| crystal | symmetry | case | theory | remark | result | observed |
|---|---|---|---|---|---|---|
| cubic BAs | F-43m | +1.8% shear strain between [110] and [001] | DFT (r2SCAN) | - | lowest q = 0 optical phonon frequency ν_opt (minus sign if imaginary) 690.0 cm-1; lattice thermal conductivity at room temperature, averaged over x, y and z 1388 W/m·K; average κL at room temperature (isotopically pure) 1628 W/m·K | unstrained BAs (zincblende, F-43m): thermal conductivity = 1160 W/(m K) (single crystal, 298 K, natural boron, highest of many spots, time-domain thermoreflectance) |
| ordered SrMgSi0.5Ge0.5 | P4mm | - | DFT (r2SCAN) | - | lowest q = 0 optical phonon frequency ν_opt (minus sign if imaginary) 96.96 cm-1 | - |
| calcite-type scandium borate | - | - | DFT (PBEsol) | - | lowest q = 0 optical phonon frequency ν_opt (minus sign if imaginary) 175.2 cm-1; lattice thermal conductivity at room temperature, averaged over x, y and z 15.14 W/m·K; κph(300 K) perpendicular to the c axis 15.68 W/m·K; κL along the c axis at room temperature 14.07 W/m·K; average κL at room temperature (isotopically pure) 15.27 W/m·K | thermal conductivity = 23 W/(m K) (along c, 300 K, absolute steady-state longitudinal heat flow) |
| SnZnS2 | C2 | - | DFT (PBEsol) | - | lowest q = 0 optical phonon frequency ν_opt (minus sign if imaginary) 72.75 cm-1; average high-frequency dielectric constant 9.948; isotropically averaged refractive index n(λ → ∞) 3.154 | - |
| stannite Cu2CdSiTe4 | I-42m | +1.5% biaxial strain in the (001) plane | DFT (r2SCAN) | - | lowest q = 0 optical phonon frequency ν_opt (minus sign if imaginary) 44.81 cm-1 | - |
| ordered CdS0.25Se0.5Te0.25 | R3m | +2% (10-10) biaxial strain, out-of-plane dimension fixed | Stillinger-Weber (force field) | - | lowest q = 0 optical phonon frequency ν_opt (minus sign if imaginary) 43.88 cm-1 | - |
| Ga2SbS4 | I4/m | - | hybrid DFT (HSE06) | - | lowest q = 0 optical phonon frequency ν_opt (minus sign if imaginary) -42.68 cm-1 | - |
| Tl3In2Cl2Br3 | Cm | -2.4% biaxial strain in the (001) plane | DFT (r2SCAN) | - | lowest q = 0 optical phonon frequency ν_opt (minus sign if imaginary) 24.95 cm-1 | - |
| NbPtAl2 | P4/mmm | -0.75% strain applied along the [001] axis | HISS | - | lowest q = 0 optical phonon frequency ν_opt (minus sign if imaginary) 102.1 cm-1 | - |
| ScPd5Sb | P4/mmm | - | PET-MAD-S 1.6 (machine-learned potential) | - | lowest q = 0 optical phonon frequency ν_opt (minus sign if imaginary) 91.20 cm-1 | - |
| CuHf2As3 | P-4m2 | constrained to the CuHf2Sb3 lattice | DFT (PBEsol) | - | lowest q = 0 optical phonon frequency ν_opt (minus sign if imaginary) 44.21 cm-1 | - |
| C3H20Cl2N2O5Pt | P-1 | under 2 GPa pressure | MACE-MPA-0+D3(BJ) (machine-learned potential) | - | lowest q = 0 optical phonon frequency ν_opt (minus sign if imaginary) -91.43 cm-1 | - |
| ordered Mo0.25W0.75 | Immm | +2% (010) biaxial strain, out-of-plane dimension fixed | hybrid DFT (HSE06) | - | lowest q = 0 optical phonon frequency ν_opt (minus sign if imaginary) 113.8 cm-1 | - |
| ZrMo2SiC4 | P3m1 | - | DFT (PBEsol) | - | lowest q = 0 optical phonon frequency ν_opt (minus sign if imaginary) 83.32 cm-1 | - |
| MgNbIrNi | F-43m | - | DFT (LDA) | - | lowest q = 0 optical phonon frequency ν_opt (minus sign if imaginary) 116.9 cm-1 | - |
| Zr2AuZn | P4/mmm | - | DFT (r2SCAN) | - | lowest q = 0 optical phonon frequency ν_opt (minus sign if imaginary) 84.09 cm-1 | - |
| ZrRuAuZn | I-4m2 | - | MACE-MPA-0 (machine-learned potential) | - | lowest q = 0 optical phonon frequency ν_opt (minus sign if imaginary) 97.08 cm-1 | - |
| ScCo2In | Fm-3m | - | DFT (r2SCAN) | - | lowest q = 0 optical phonon frequency ν_opt (minus sign if imaginary) 201.9 cm-1 | - |
| LiIn2BiS2 | I-4m2 | - | PET-OMat-S (machine-learned potential) | metallic, and in good metals electrons carry most of the heat; the lattice part leaves out scattering by electrons, so may be too high | lowest q = 0 optical phonon frequency ν_opt (minus sign if imaginary) 22.52 cm-1; lattice thermal conductivity at room temperature, averaged over x, y and z 1.887 W/m·K; κph(300 K) perpendicular to the c axis 2.439 W/m·K; average κL at room temperature (isotopically pure) 1.888 W/m·K | - |
| NiAuTe | F-43m | - | WC | - | lowest q = 0 optical phonon frequency ν_opt (minus sign if imaginary) 99.11 cm-1 | - |
| La2Au | P-3m1 | - | DFT (PBEsol) | - | lowest q = 0 optical phonon frequency ν_opt (minus sign if imaginary) 57.79 cm-1 | - |
| CaF2-type nickel disilicide | - | - | DFT (r2SCAN) | - | lowest q = 0 optical phonon frequency ν_opt (minus sign if imaginary) 318.1 cm-1; electron-phonon coupling parameter 0.274; electronic mean free path ℓ at room temperature 13.97 nm | - |
| titanium(IV) sulfide (TiS2) | R3m | - | GFN1-xTB (tight binding) | doubtful: it relaxed to a cell whose proportions differ from the given one's by over 8% | lowest q = 0 optical phonon frequency ν_opt (minus sign if imaginary) 145.9 cm-1 | - |
| Pb6S5 | C2/m | +2% equibiaxial strain in (001) | PET-OMAD-S (machine-learned potential) | - | lowest q = 0 optical phonon frequency ν_opt (minus sign if imaginary) 27.27 cm-1 | - |
| Ba2NiGe | R3m | - | DFT (PBEsol) | - | lowest q = 0 optical phonon frequency ν_opt (minus sign if imaginary) 58.30 cm-1; phonon-limited in-plane resistivity ρab at room temperature 54.28 uOhm cm; phonon-limited resistivity along the c axis at room temperature 106.2 uOhm cm; electron-phonon coupling parameter 0.403 | - |
| In2SnBi2 | C2/m | - | rev-vdW-DF2 | - | lowest q = 0 optical phonon frequency ν_opt (minus sign if imaginary) 18.47 cm-1 | - |
| Lu3HfPd4 | Cm | - | hybrid DFT (HSE06) | - | lowest q = 0 optical phonon frequency ν_opt (minus sign if imaginary) 36.34 cm-1 | - |
| Zn5S2Se2Te | I-4m2 | - | DFT (r2SCAN) | - | lowest q = 0 optical phonon frequency ν_opt (minus sign if imaginary) 50.07 cm-1; lattice thermal conductivity at room temperature, averaged over x, y and z 10.90 W/m·K; κph(300 K) perpendicular to the c axis 12.73 W/m·K; average κL at room temperature (isotopically pure) 11.36 W/m·K | - |
| Cu2CdGeS2Se2 | Fmm2 | -2.4% equibiaxial strain in (001) | CAM-B3LYP | - | lowest q = 0 optical phonon frequency ν_opt (minus sign if imaginary) 61.75 cm-1 | - |
| Ni5Al3 | Cmmm | +2% (100) biaxial strain, out-of-plane dimension fixed | DFT (PBEsol) | - | lowest q = 0 optical phonon frequency ν_opt (minus sign if imaginary) 114.6 cm-1 | - |
| Ag2SI4 | I4/m | - | optB88-vdW | - | lowest q = 0 optical phonon frequency ν_opt (minus sign if imaginary) 37.08 cm-1 | - |
| TiIrRhIn | I-4m2 | -0.5% equibiaxial strain in (001) | hybrid DFT (HSE06) | - | lowest q = 0 optical phonon frequency ν_opt (minus sign if imaginary) 141.8 cm-1 | - |